| Formula | Symmetry | System | experimental value | Theory | Remark | Result |
|---|---|---|---|---|---|---|
| orthorhombic LaTiO3 | Pnma | +6.75% shear strain between [010] and [001] | unstrained LaTiO3 (Pnma): band gap = 0.2 eV (300 K, optical conductivity) | PBEsol+DMFT | - | theoretical energy gap 0.0 eV |
| LiAc3Fe2O9 | P-3m1 | - | - | r2SCAN+U | - | electric field gradient (EFG) V_zz at lithium nuclei -0.07 ×10²¹ V/m²; quadrupole asymmetry parameter for lithium 0.00; unsigned quadrupole coupling constant (QCC) of Li 0.066 MHz; highest nuclear quadrupole resonance frequency of lithium 0.033 MHz; electric field gradient (EFG) V_zz at iron nuclei 1.06 ×10²¹ V/m²; quadrupole asymmetry parameter for iron 0.00 |
| Hf3Pt4Bi2Sb2 | I-42m | - | - | r²SCAN | - | electron occupation of the 5d subshell per hafnium atom 2.9; centroid of the occupied Hf 5d PDOS (E_VBM = 0) -2.88 eV; electron occupation of the 5d subshell per platinum atom 8.9; centroid of the occupied Pt 5d PDOS (E_VBM = 0) -4.08 eV; electron occupation of the 6s subshell per bismuth atom 1.7; centroid of the occupied Bi 6s PDOS (E_VBM = 0) -11.38 eV |
| SnBeCs₂Te₄ | No. 70 | - | - | r2SCAN+rVV10 | - | unsigned quadrupole coupling constant (QCC) of Be 0.045 MHz; highest nuclear quadrupole resonance frequency of beryllium 0.026 MHz; electric field gradient (EFG) V_zz at tin nuclei 1.09 ×10²¹ V/m²; quadrupole asymmetry parameter for tin 0.47; electric field gradient (EFG) V_zz at tellurium nuclei 46.5 ×10²¹ V/m²; quadrupole asymmetry parameter for tellurium 0.48 |
| SrFe4Am3O12 | Pm | - | - | r2SCAN+U | - | maximum ρλ over the transport axes 452 ×10⁻¹⁶ Ω m²; spin polarization P of the electric current 100 % |
| amorphous Ti₂₉.₉Nb₃O₆₇.₂ | - | - | - | r²SCAN | a learned potential made the glass | dielectric constant κ (static) 30.6 |
| Al₃Sr₃Ge₂SbO₁₄ | No. 150 | - | - | r²SCAN | - | m*_DOS (electrons) 0.44 m_e; effective density of states for electrons at T = 300 K 7.4e+18 cm⁻³; energy separation to the next conduction band 2.15 eV; effective mass of holes 5.7 m_e; m_dh* 8.9 m_e; effective density of states in the valence band at 300 K 6.6e+20 cm⁻³ |
| MnGaGe | P4/nmm | (001) surface, ending in Ga over Ge | - | r²SCAN | - | electron work function 4.8 eV |
| TlAlC₂O₆ | No. 148 | - | - | r²SCAN | - | ab-plane effective electron mass 0.69 m_e; electron effective mass along c 9.2 m_e |
| W₃Ta | No. 123 | - | - | r2SCAN+SOC | - | mean density of states in a window of roughly ±0.4 eV centred on E_F 0.364 states/eV per atom |
| Sr2Cu3O5 | Cmmm | - | - | r2SCAN shifted to the HSE06 gap | - | photon energy at which the direct absorption coefficient reaches 1 μm⁻¹ 3.11 eV; theoretical E_onset − E_g 0.48 eV; photon energy at which the direct absorption coefficient reaches 10 μm⁻¹ 3.12 eV; coefficient of direct absorption for 589 nm light 0.00 per μm; maximum theoretical PV efficiency for a 0.5-micrometer-thick absorber (direct absorption only) 2.8 % |
| RhTiAs | No. 189 | - | - | r²SCAN | - | reflectivity at 450 nm 49 %; reflectivity at 550 nm 51 %; reflectivity at 633 nm 49 %; reflectivity at 650 nm 48 % |
| film of InP (100) on InAs (100), coincidence cell 4 | - | - | - | HSE | - | valence-band offset (film minus the substrate) -0.37 eV |
| Cu₃KTe₂ | No. 12 | - | - | r²SCAN | - | electron occupation of the 3p subshell per potassium atom 6.0; centroid of the occupied K 3p PDOS (E_VBM = 0) -15.29 eV; electron occupation of the 3d subshell per copper atom 9.8; centroid of the occupied Cu 3d PDOS (E_VBM = 0) -2.82 eV; electron occupation of the 5s subshell per tellurium atom 1.8; centroid of the occupied Te 5s PDOS (E_VBM = 0) -12.04 eV |
| ferroelectric TaLiO₃ | No. 161 | evaluated at temperature T = 300 K | - | r²SCAN | - | heat-carrier mean free path (median) 20 nm; median speed of heat-carrying phonons 3.1 km/s; median lifetime of heat-carrying phonons 6.3 ps |
| CdAg₂GeS₂Se₂ | No. 42 | - | - | WC | doubtful: the gap is so narrow that the bands may be crossed or inverted | theoretical energy gap 0.0 eV |